Calculated properties

r2SCAN+rVV10 gives YAuSnSe3 (Pnma) a mean Bader charge on yttrium atoms of 1.95 e, a mean Bader charge on gold atoms of -0.19 e, a mean Bader charge on tin atoms of 1.02 e and a mean Bader charge on selenium atoms of -0.93 e.

r2SCAN meta-GGA predicts that fluoroperovskite CsCaF3 has a ΔEf of -3.75 eV atom⁻¹.

r2SCAN+rVV10 shifted to the HSE06 gap gives KPbInCl6 (P-31c) a RI (long-wavelength limit) of 1.79, an electronic part of the relative permittivity (εel) of 3.19, a refractive index at 589 nm of 1.82, a double refraction at long wavelengths of 0.048, a birefringence Δn at 589 nm of 0.053 and an Abbe number of 29.

r2SCAN meta-GGA gives Mg2Pd3Au2 (C2/m) a stiffness matrix element C11 of 179 GPa, a stiffness matrix element C12 of 112 GPa, a stiffness matrix element C13 of 91.4 GPa, a stiffness matrix element C22 of 168 GPa, a stiffness matrix element C23 of 111 GPa and a stiffness matrix element C33 of 187 GPa.

r2SCAN+rVV10 gives Rb3Mg2SnBr9 (P-3m1) a n(Rb 4p) per atom summed over filled states of 6.0, an occupied Rb 4p band center relative to the valence band maximum of -10.38 eV, a n(Sn 5s) per atom summed over filled states of 1.9, an occupied Sn 5s band center relative to the valence band maximum of -4.75 eV, a n(Sn 5p) per atom summed over filled states of 1.5 and a n(Br 4p) per atom summed over filled states of 5.7.

DFT-LDA gives SrMg7O8 (P3m1) an average high-frequency dielectric constant of 3.146, a directionally averaged long-wavelength refractive index of 1.774 and an optical anisotropy Δn (ne − no) of 0.004.

r2SCAN meta-GGA predicts that SrLaInO4 (Pca21) has an E_hull of 35 meV/atom, a cohesive energy (E_coh) of 5.61 eV atom⁻¹ and a crystal density of 6.15 g cm⁻³.

r2SCAN meta-GGA predicts that ZrPdSn (F-43m) (remark: signs depend on the cell's orientation) has an electro-optic tensor element r41 of 1.11 pm/V.

r2SCAN meta-GGA predicts that Fe2PdPt4Cu (P4mm) has a modulus of elasticity in shear of 79.2 GPa, a modulus of elasticity of 212 GPa, a ν of 0.34, a crystal density of 15.6 g cm⁻³, a bulk modulus B of 218 GPa and a universal anisotropy of 0.67.

SevenNet-l3i5 (machine-learned potential) predicts that Si2SO3 (P1) (ordered P1 structure with 42% unlike-atom pairs) has a ΔEf of -2.18 eV atom⁻¹.

r2SCAN+rVV10 predicts that CuAs7PS7Br (P21/c) has a principal EFG component Vzz at the Br site of 11.8 ×10²¹ V/m², an asymmetry parameter of the electric field gradient at Br of 0.26, a Br NQCC (absolute value) of 88.2 MHz and a highest ν_NQR(Br) of 44.6 MHz.

BEEF-vdW gives Mo6RuAg (Pm-3) a volume per atom of 15.9 Å³ per atom.

r2SCAN+rVV10 gives AlBN2 (Cm) (+1.5% biaxial strain in the (001) plane, other dimensions held) a strain energy of 6.694 meV/atom and an average of the two in-plane principal stresses (tension taken as positive) of 8.209 GPa.

r2SCAN+rVV10 gives alpha-PbSnF4 (remark: has imaginary modes) a most imaginary phonon frequency of -42 cm^-1, a highest phonon frequency ω_max of 462 cm^-1 and a maximum longitudinal phonon frequency at the Gamma point of 446 cm^-1.

r2SCAN meta-GGA gives RbLaF4 (Pnma) a ∂Eg/∂p of 50.9 meV/GPa, a calculated band-gap deformation potential dE_g/d ln V of -2.95 eV, a calculated rate of change of the minimum vertical gap with the natural logarithm of volume of -3.00 eV and a bulk modulus B of 58.0 GPa.

r2SCAN meta-GGA gives cubic perovskite BaZrO3 (ε_[001] = +1%, uniaxial) a wavenumber of the lowest-lying optical phonon at the Brillouin zone centre (negative if imaginary) of 94.81 cm^-1, an average high-frequency dielectric constant of 4.483, a directionally averaged long-wavelength refractive index of 2.117 and an optical anisotropy Δn (ne − no) of -0.004. When unstrained BaZrO3 (Pm-3m) is measured, the electronic permittivity is 4.

r2SCAN+rVV10 predicts that CrSbS4 (C2/m) has a calculated single-layer band gap of 0.78 eV, a calculated minimum direct band gap of the monolayer of 1.30 eV and a calculated Eg (monolayer, with SOC) of 0.78 eV.

r2SCAN meta-GGA predicts that BaAuGe (P63/mmc) has a net spin moment with SOC of 0.17 μB per formula unit.

r2SCAN meta-GGA gives Rb2Zn3BeF12 (R-3m) a Zn NQCC (absolute value) of 4.05 MHz, a highest ν_NQR(Zn) of 1.16 MHz and a principal EFG component Vzz at the Be site of 0.01 ×10²¹ V/m².

HSE06 hybrid DFT predicts that Cs2TeAt6 (I4/m) (on the lattice of Rb2TeAt6) has an electron band mass of 0.25 mₑ.

sX-LDA gives BSiPN4 (R3) (biaxial ε∥ = +3%, (10-10) plane) a calculated direct gap Eg,dir of 5.452 eV.

r2SCAN meta-GGA gives AgAlO2 (P63/mmc) (+2.25% uniaxial strain along [1-100]) a volume per atom of 11.2 Å³ per atom. Measurements on unstrained AgAlO2 (P63/mmc) find a volume of 11.09 Å³/atom (diffraction).

r2SCAN meta-GGA predicts that In2IrO6 (P42/mnm) has a phonon free energy at 50 K of 66 meV/atom, a phonon free energy at 100 K of 65 meV/atom, a phonon free energy at 200 K of 55 meV/atom, a phonon free energy at 298 K of 38 meV/atom, a phonon free energy at 600 K of -50 meV/atom and a phonon free energy at 1000 K of -222 meV/atom.

r2SCAN meta-GGA gives RbBe2B2O4(BO3) (Pmn21) a r2SCAN band gap without spin-orbit coupling of 5.46 eV.